AlBN2 (space group Amm2) by rVV10 → enthalpy of formation -0.9 eV per atom
MnF2 (space group Pbcn) by r²SCAN+U fit to orders → magnon bandwidth from energy mapping 8 meV, θCW (fit to energies of magnetic configurations) -65 K, spin-wave velocity (total-energy mapping) 2.7 km/s, mean-field Néel temperature T_N from energy mapping 75 K; vs lab value: MnF2 (body-centred tetragonal, P42/mnm): Curie-Weiss temperature = -82 K
WMoSi4 (space group C2/m), (100) surface, 15.6 Å film by DFT-PBEsol → surface energy σ 2.7 J/m2
rock salt strontium telluride (space group No. 225) by GW (G0W0@PBE) → calculated Eg^dir 3.591 eV; vs lab value: smallest direct gap = 3.6 eV (optical spectroscopy)
CaCu2S2 (space group No. 164) by DFT (r2SCAN) → ε_inf 7.44
K2HgSe2 (space group No. 139) by r²SCAN+rVV10 → total magnetic moment per atom 0.0 μ_B/atom
arsenopyrite-type FeAsSe by DFT (r2SCAN) → enthalpy of formation -0.2 eV per atom
CaMg2Pd (space group No. 63) by DFT (r2SCAN) → crystal density 3.51 g/cm³, signed distance to the hull of all other phases (positive above) -10 meV/atom, cohesive energy (E_coh) 2.88 eV per atom, total DOS at the Fermi energy 0.54 per eV per atom
Fe4CoRhIr2 (space group No. 166) by DFT (r2SCAN) → maximum local moment m_max 3.33 μB, volume magnetization μ0M 1.99 T, spin polarization ratio at the Fermi energy (absolute value) 68 %, ferromagnetic stabilization energy relative to the lowest competing magnetic order 50 meV per magnetic atom
K2CoZrO4 (space group No. 82) by r²SCAN+U → volume 17 Å3/atom
Zn-ZIF with F at the 2-position and H at the 4- and 5-positions of the linker by PBE-D4 → refractive index 1.292, ρ_calc 0.963 g/cm³
KYSe2 (space group No. 166) by WC → me* 0.51 m_0
hcp titanium by EAM (force field) → volume 18 Å3/atom; vs lab value: volume = 17.66 Å³/atom (diffraction)
anti-Ruddlesden–Popper Ca4As2O (space group I4/mmm) by DFT-PBE → enthalpy of formation -1.7 eV per atom
CdCuP (space group No. 194) by PET-OMat-S (machine-learned potential) → enthalpy of formation 0.0 eV per atom
CaRhF5 (space group No. 15) by DFT (r2SCAN) → total magnetic moment per atom 0.0 μ_B/atom